Simulation summary

When electrons in zircon-type LuVO4 [I41/amd] is calculated with r²SCAN+SOC, the Seebeck coefficient at 600 K and a carrier concentration of 1e+18 cm⁻³ is -609 μV/K, the Seebeck coefficient at 600 K and a carrier concentration of 1e+19 cm⁻³ is -412 μV/K, the Seebeck coefficient at 600 K and a carrier concentration of 1e+20 cm⁻³ is -221 μV/K and the Seebeck coefficient at 600 K and a carrier concentration of 1e+21 cm⁻³ is -74 μV/K.
When orthorhombic niobium metal (Nb) [Fddd] (-0.75% (010) biaxial strain) is calculated with DFT-LDA, the density of states N(E) averaged over approximately E_F ± 0.2 eV is 1.074 states/eV per atom, the Fermi velocity averaged over the Fermi surface is 5.836 10⁵ m/s, the strain energy is 1.576 meV/atom and the mean in-plane stress σ_∥ (positive = tensile) is -1.579 GPa.
When monoclinic SnVF4 [P21/c] is calculated with r²SCAN+U+rVV10, the enthalpy of formation is -2.67 eV/atom.
We ran r²SCAN on rhombohedral Sc8PTe3Se3 [R-3m] and found that its color coordinate L* is 64, its a* (CIELAB colour) is 11, its color parameter b* is 11 and its C* value in CIELAB color space is 16.
When cubic zirconium dodecaboride (ZrB12) [Fm-3m] is calculated with r²SCAN, the (1/ρ)(dρ/dT) at 300 K is 0.39 % per K, the 77 K resistivity is 3.3 μΩ·cm, the 8 nm wire resistivity at 300 K along the best of three axes is 30 μΩ·cm, the 300 K current-weighted mean free path of conduction electrons is 6.5 nm, the Drude scattering time τ at 300 K is 5.5 fs and the electronic heat conductivity λ_e at 300 K by the Wiedemann–Franz–Lorenz law is 36 W/m-K.
We ran r²SCAN on tetragonal ZrCoGa5 [P4/mmm] and found that its unsigned quadrupole coupling constant (QCC) of Co is 4.07 MHz and its highest Co NQR frequency is 0.872 MHz.
We ran GGA-PBEsol on cubic K2ZrTaO6 [Fm-3m] (+2.25% (001) biaxial strain) and found that its calculated E_g is 0.00 eV.
When La2PdAl10 [I4/mmm] is calculated with r²SCAN, the optical absorption per unit volume of a small spherical particle in water between 400 and 700 nm is 11 μm²/μm³ and the optical absorption per unit volume of a small spherical particle in water between 700 and 1350 nm is 3.8 μm²/μm³.
We ran HSE06+SOC on CB electrons in rhombohedral MgPdF6 [R-3] (remark: The electrons are so heavy that they may hop rather than move in bands, which the calculation assumes) and found that its Seebeck coefficient at 900 K and a carrier concentration of 1e+18 cm⁻³ is -868 μV/K, its Seebeck coefficient at 900 K and a carrier concentration of 1e+19 cm⁻³ is -669 μV/K, its Seebeck coefficient at 900 K and a carrier concentration of 1e+20 cm⁻³ is -471 μV/K and its Seebeck coefficient at 900 K and a carrier concentration of 1e+21 cm⁻³ is -272 μV/K.
When rhombohedral mercuric selenide (HgSe) [R3m] is calculated with Stillinger-Weber (force field), the volume per atom is 28.2 A^3/atom. Experiment gives HgSe (F-43m) a volume of 28.15 Å³/atom (diffraction).
When orthorhombic Sc2PdPtBiSb [I212121] (temperature: 300, grain: 50) is calculated with Boltzmann equation in PET-MAD, on a structure that the potential relaxed and DFT didn't, the average lattice thermal conductivity at 300 K from the Boltzmann transport equation with a machine-learned potential is 8.33 W/m-K, the lattice thermal conductivity along the most conductive direction at 300 K from the Boltzmann transport equation with a machine-learned potential is 8.93 W/m-K, the Boltzmann-transport lattice thermal conductivity κ_l along the poorest-conducting direction at 300 K from a machine-learned force field is 7.60 W/m-K, the MLIP-based Boltzmann-transport lattice thermal conductivity anisotropy (highest/lowest direction) at 300 K is 1.18, the average lattice thermal conductivity without isotope scattering at 300 K from the Boltzmann transport equation with a machine-learned interatomic potential is 8.38 W/m-K and the average phonon linewidth-to-frequency ratio at 300 K from the Boltzmann transport equation with a machine-learned interatomic potential is 0.60 %.
When the Na interstitial in ferroelectric orthorhombic zirconium oxide (at the defect's most favorable μ limit) is calculated with r²SCAN with HSE06 band edges (remark: further charges may be stable), the formation energy for E_F in the middle of the band gap is 1.91 eV.
When triclinic Co2V3W(PO4)6 [P1] is calculated with r²SCAN+U, the energy separation between the spin-up and spin-down valence band maxima is 0.06 eV and the absolute difference between majority- and minority-spin CBM energies is 0.21 eV.
When Cu2Mg(PO4)2 [P1] (at 600 K) is calculated with r²SCAN, the median free path ℓ of the phonons that carry heat is 18 nm, the v_median of heat-carrying phonons is 3.1 km s⁻¹ and the median phonon lifetime (heat-carrying modes) is 4.9 ps.
When CB electrons in monoclinic LaTiNbO6 [C2] is calculated with HSE06+SOC, the Seebeck coefficient at 300 K and a carrier concentration of 1e+18 cm⁻³ is -710 μV/K, the Seebeck coefficient at 300 K and a carrier concentration of 1e+19 cm⁻³ is -512 μV/K, the Seebeck coefficient at 300 K and a carrier concentration of 1e+20 cm⁻³ is -315 μV/K and the Seebeck coefficient at 300 K and a carrier concentration of 1e+21 cm⁻³ is -133 μV/K.
When tetragonal La2Co3IrSi4 [P-4m2] is calculated with r²SCAN, the bulk elastic modulus is 125 GPa.